Calculated properties

M05-2X gives BaB2HfO6 [R-3, rhombohedral] (-1% strain applied along the [11-20] axis) a calculated direct band gap of 9.843 eV.
HSE06 hybrid DFT gives Ga3AlN4 [Cm, monoclinic] a calculated direct band gap of 1.645 eV. Experiment gives Ga3AlN4 (alloy, P63mc) a band gap of 3.95 eV (film, 106 nm, 300 K, spectroscopic ellipsometry).
HSE06 hybrid DFT gives Al4NP3 [Amm2] (+1.5% biaxial strain in the (001) plane) a calculated direct band gap of 0.309 eV.
rev-vdW-DF2 gives Zr2Sn2S5Se3 [P3m1, trigonal] (external pressure of 2 GPa) a calculated direct band gap of 1.081 eV.
N12 predicts that ThSe2Cl2 [C2/m, monoclinic] ((001)-plane biaxial strain: +3%, cell clamped out of plane) has a calculated direct band gap of 1.183 eV.
PBEsol+D3 predicts that Sr5CaO6 [C2/m, monoclinic] has a calculated direct band gap of 3.371 eV.
MS-PBEl gives a freestanding sheet of PbFI [P4/nmm, tetragonal] (thickness of 2 layers) a calculated direct band gap of 2.408 eV.
HISS gives Sr2CdPBi [P2_1/m, monoclinic] a calculated direct band gap of 0.752 eV and a harmonic average of the effective mass of holes over crystal directions of 0.124 m₀.